r2SCAN with spin–orbit coupling gives FeNi2 in Cm, No. 8 a spin magnetization of 1.52 T. Experimentally, FeNi2 (alloy, Fm-3m) has a saturation moment per atom of 1.444 μB (2 K, SQUID).

r2SCAN with spin–orbit coupling predicts that CuS4VZr in Imma, No. 74 has a spin magnetization of 0.18 T.

r2SCAN with spin–orbit coupling gives Co3Mn in P4/mmm, No. 123 a spin magnetization of 2.31 T. Experiment gives Co0.75Mn0.25 (alloy, Fm-3m) a saturation moment per atom of 0.5 μB (magnetisation).

r2SCAN with spin–orbit coupling predicts that Y2CoRhGa in Imm2 has a spin magnetization of 0.12 T.

r2SCAN with spin–orbit coupling gives Co8GaMn4Si3 in R-3m, No. 166 a spin magnetization of 1.26 T.

r2SCAN with spin–orbit coupling predicts that CrGa2O6V in R3, No. 146 has a spin magnetization of 0.59 T.

r2SCAN with spin–orbit coupling gives Mn3Sc2Si in P63/mmc, No. 194 a spin magnetization of 0.34 T.

r2SCAN with spin–orbit coupling predicts that Hf2Mn3Si in C2/m has a spin magnetization of 0.21 T.

r2SCAN with spin–orbit coupling predicts that AgNi4Pd5 in P4/mmm, No. 123 has a spin magnetization of 0.44 T.

r2SCAN with spin–orbit coupling predicts that AuBaCoP in P4/nmm, No. 129 has a spin magnetization of 0.10 T.

r2SCAN with spin–orbit coupling predicts that Co2Ga2Mn2NiPt in P-4m2, No. 115 has a spin magnetization of 1.18 T.

r2SCAN with spin–orbit coupling predicts that Ni2Zn in C2/m has a spin magnetization of 0.20 T.

r2SCAN with spin–orbit coupling predicts that Co3Sc4Zn in P4/mmm, No. 123 has a spin magnetization of 0.14 T.

r2SCAN with spin–orbit coupling gives FeIrNbPt in I-4m2, No. 119 a spin magnetization of 0.56 T.

r2SCAN with spin–orbit coupling predicts that Ti8MnCu3 in P4/mmm has a spin magnetization of 0.19 T.